First-principles data

At the TASK level, Al3BP3Sb (Amm2) shows a computed smallest valence-to-conduction band gap at the same k-point of 1.579 eV.
According to LAK, copper cobalt tin sulfide (Cu2CoSnS4) (I-42m) has a mean atomic volume of 21 Å³/atom. Experimentally, it has a volume of 19.63 Å³/atom (diffraction).
According to r2SCAN+rVV10, C2H8AuBrN4S2 (C2/c) has an occupation n_1s per H atom of 0.5, a centroid of the occupied H 1s PDOS (E_VBM = 0) of -8.73 eV, an occupation n_3p per S atom of 4.3, a centroid of the occupied S 3p PDOS (E_VBM = 0) of -2.83 eV, an occupation n_4p per Br atom of 5.7 and a centroid of the occupied Br 4p PDOS (E_VBM = 0) of -1.55 eV.
According to hybrid DFT (HSE06), intermetallic AgRu2Al3In (Amm2) ((001) biaxial strain, ε∥ = +3.6%, ε⊥ = 0) has a computed Eg of 0.0 eV.
According to r2SCAN+rVV10, AuAt (C2/m) has a CBM effective mass of 0.27 m0.
According to DFT (r2SCAN), magnesium niobium nitride (Mg2NbN3) (C2/c) has a crystallographic density Dx of 4.14 g cm⁻³, a ΔE vs. competing phases of -165 meV atom⁻¹ and an E_coh per atom of 5.28 eV atom⁻¹.
At the DFT (r2SCAN) level, calcium yttrium zirconium arsenide (Ca2YZrAs4) (P2/m) shows an unscreened free-electron (Drude) plasma energy of 2.87 eV, a smallest eigenvalue of the unscreened plasma frequency tensor of 2.31 eV, a lowest plasmon energy of 16.10 eV, an absorptance averaged over the solar spectrum in the opaque limit of 61 %, a daylight transmittance of a 10 nm film of 44 % and a hyperbolic window width of 0.00 eV.
According to r2SCAN with HSE06 band edges, the H interstitial (H_i) in Al2CS (P-4m2) has a trap level Et − Ev (1+/0) of 1.15 eV and a trap depth Ec − Et (1+/0) of 0.04 eV.
At the DFT (r2SCAN) level, intermetallic Ba2Mg6In3 (P-62m) shows a lightness in the CIE L*a*b* color space of 77, an a* (CIELAB colour) of 1, a CIE b* of -6 and a CIELAB chroma C* of 6.
According to hybrid DFT (HSE06), bismuth gold telluride (BiAuTe) (C2/c) has a computed Eg of 0.2 eV.
According to HSE06 with spin–orbit coupling, Ge3Si13 (P1) has an undoped thermopower at 600 K with ∇T along the direction of best electrical conduction of -83 μV K⁻¹, an undoped thermopower at 900 K with ∇T along the direction of best electrical conduction of -37 μV K⁻¹, a Seebeck coefficient S of the undoped material at 600 K along the axis of second-highest conductivity of -92 μV K⁻¹, a Seebeck coefficient S of the undoped material at 900 K along the axis of second-highest conductivity of -32 μV K⁻¹, a thermopower S at 600 K (undoped, direction of third-highest electrical conductivity) of -103 μV K⁻¹ and a thermopower S at 900 K (undoped, direction of third-highest electrical conductivity) of -47 μV K⁻¹.
At the HSE06 with spin–orbit coupling level, holes in FeSe2 (Pa-3) shows a thermoelectric power (TEP) at 900 K with doping of 1e+18 per cubic centimetre of 862 μV K⁻¹, a thermoelectric power (TEP) at 900 K with doping of 1e+19 per cubic centimetre of 667 μV K⁻¹, a thermoelectric power (TEP) at 900 K with doping of 1e+20 per cubic centimetre of 470 μV K⁻¹ and a thermoelectric power (TEP) at 900 K with doping of 1e+21 per cubic centimetre of 277 μV K⁻¹.